formula, space group, case, method, remark, result, measured
NbPd3 on β-Ga2O3(100), -, -, r2SCAN with HSE06 band edges, this method failed its lab check, barrier height Φ_Bn 0.75 eV; barrier height Φ_Bp 3.44 eV, -
Pb(SH)2, Pm, -, r²SCAN, -, principal component of the electric field gradient at the lead site -43.6 ×10²¹ V/m²; electric field gradient asymmetry η at the lead nucleus 0.11, -
CaMn2Sb2, P-3m1, -, r2SCAN+rVV10, -, energy above the convex hull 0.0 meV atom⁻¹; cohesive energy of the solid 3.57 eV per atom; density ρ 5.03 g/cm³; formation energy with SOC -0.623 eV per atom, -
RbMgCrBr6, P312, -, r²SCAN, -, net spin moment 0.3 μB/atom, -
CaGa3Ge, Cm, -, r²SCAN, -, Ge 4p orbital occupancy per atom 3.0; normalized first moment of the occupied Ge 4p projected density of states about E_F -3.33 eV, -
YVO3, Imma, -, r2SCAN+U, -, energy above the convex hull 60 meV atom⁻¹; density ρ 5.49 g/cm³, -
Y6P5, C2/m, -, r²SCAN, -, spectral reflectance R(λ) at 450 nm 36 %; spectral reflectance R(λ) at 550 nm 36 %; spectral reflectance R(λ) at 633 nm 34 %; spectral reflectance R(λ) at 650 nm 33 %, -
PbN3I, P21/m, -, r²SCAN, -, optical transition energy (median) 4.919 eV, -
CuZn(110) on TiO2-terminated SrTiO3(001) (cubic perovskite type), -, -, r2SCAN+rVV10, this method failed a lab check: a work of adhesion's change between two substrates, "separation work 0.91 J m-2; effective work of adhesion min(W_sep, 2γ_metal) 0.91 J m-2; wetting angle 116 °", -
CaCo2Si2, I4/mmm, -, HSE, -, theoretical bandgap 0.0 eV, -
CaCu3Ir4O12, Im-3, -, r²SCAN, -, slope of ln(magnetic moment) vs. ln(volume) 1.83; bulk modulus 242 GPa, -
Al8As5Sb3, R3m, -, r²SCAN, -, electron effective mass 0.35 m0, -
V2Ni3, Cmcm, -, AM05, -, electronic DOS in a window of about ±0.2 eV centered on the Fermi energy 1.225 states/eV per atom; electron spin polarization in an energy window around E_F -10.42 %; largest single-site spin moment (m_max) 0.421 μB, -
Fr2RbMnO4, Imm2, -, r2SCAN+U, -, abs(m_spin) on Mn (SOC) 1.55 μB, -
Ru(0001) on LaInO3(100) (orthorhombic perovskite structure), -, -, r2SCAN+rVV10, -, metal–substrate distance 1.48 angstrom, -
Cd5Mg2Te7, R3m, -, MACE-MPA-0 (machine-learned potential), without LO-TO splitting, highest phonon wavenumber at q = 0 (without LO–TO splitting) 240 cm^-1, -
Ni7Al, Fm-3m, -, r²SCAN, "metallic, and in good metals electrons carry most of the heat", Pugh's ductility index (B/G) 1.99; longitudinal wave speed c_L 6.21 km s⁻¹; transverse elastic wave velocity v_t 3.40 km s⁻¹; mean acoustic wave velocity 3.79 km s⁻¹; Debye temperature T_D 512 K; lower limit of lattice thermal conductivity 1.5 W m⁻¹ K⁻¹, -
C18H13Br3N2O, P-1, -, HSE, -, theoretical bandgap 3.3 eV, -
zinc-blende NaCl, -, -, r²SCAN, -, net spin moment 0.0 μB/atom, -
TbNiSb2, P4/nmm, -, r²SCAN, -, shortest Ni–Sb bond length 2.53 angstrom; shortest Sb–Sb bond length 3.07 angstrom; shortest Tb–Ni bond length 3.13 angstrom, -
NiPtF6, Fm-3m, -, HSE, -, largest sphere-integrated Ni moment magnitude 1.76 μB, -
spinel CuCo2S4, -, -, r²SCAN, -, electron–phonon mass-enhancement parameter λ 0.53; proportion of the total e-ph coupling strength λ carried by the three lowest-lying branches 27 %; superconducting critical temperature T_c 2.1 K; T_c^aniso 2.1 K; T_c^McMillan 2.5 K; superconducting transition temperature from the Allen–Dynes formula 2.5 K, "superconducting temperature 4.2 K (by resistivity, susceptibility and heat capacity, on a polycrystal)"
Y3In3HfSe8, R-3m, -, r2SCAN and r2SCAN+rVV10, -, static dielectric constant ε_0 26, -
Bi3IrS6, P21/m, -, r2SCAN+rVV10, -, ⟨V_Bader⟩(Bi) 24.1 Å³; ⟨V_Bader⟩(Ir) 16.2 Å³; ⟨V_Bader⟩(S) 25.0 Å³, -
Hf5Ru6In, Immm, -, r²SCAN, -, spectral reflectance R(λ) at 450 nm 46 %; spectral reflectance R(λ) at 550 nm 48 %; spectral reflectance R(λ) at 633 nm 49 %; spectral reflectance R(λ) at 650 nm 49 %, -
ZnIn4P4Te, R3m, -, r²SCAN, -, density ρ 4.908 g/cm³; mean nearest-neighbor separation 2.518 angstrom; a-axis lattice constant 4.200 angstrom; unit-cell parameter c 51.57 angstrom; mean bond length between the Te site and its 4 nearest neighbours 2.687 angstrom, -
NaBa2AcSe4, P2/m, -, r2SCAN+SOC, -, spin splitting of the valence band 0.00 meV; valence-band spin-splitting constant 0.00 eV Å; conduction-band spin splitting 0.00 meV; linear spin-splitting coefficient of the conduction band 0.00 eV Å, -
BaAg2SiSe4, I-42m, -, r2SCAN+rVV10, -, energy above the convex hull 0.0 meV atom⁻¹; cohesive energy of the solid 3.94 eV per atom; density ρ 5.63 g/cm³, "density 5.631 g/cm³ (tetragonal, calculated from X-ray cell)"
La2MgPt3Si4, P-4m2, -, r²SCAN, -, spectral reflectance R(λ) at 450 nm 42 %; spectral reflectance R(λ) at 550 nm 45 %; spectral reflectance R(λ) at 633 nm 44 %; spectral reflectance R(λ) at 650 nm 43 %, -
MnFe3, P63/mmc, -, r²SCAN, -, absorption cross section per unit volume of a small sphere in water from 400 to 700 nm 11 μm²/μm³; absorption cross section per unit volume of a small sphere in water from 700 to 1350 nm 3.7 μm²/μm³, -
Hf0.48Zr0.31Al0.21O1.703N0.128 glass, -, -, r2SCAN+rVV10, a learned potential made the glass; this method failed its lab check; its conductivities tend to be low, harmonic Allen-Feldman heat conductivity at 300 K 0.889 W m⁻¹ K⁻¹; thermal diffusivity κ/(ρc) at 300 K 0.350 mm²/s, -
K2CdBr2Cl2, C2/m, "-2.25% biaxial strain in the (001) plane, other dimensions held", GGA-PBEsol, -, lowest Γ-point phonon frequency excluding acoustic modes (imaginary reported as negative) 54.57 cm^-1, -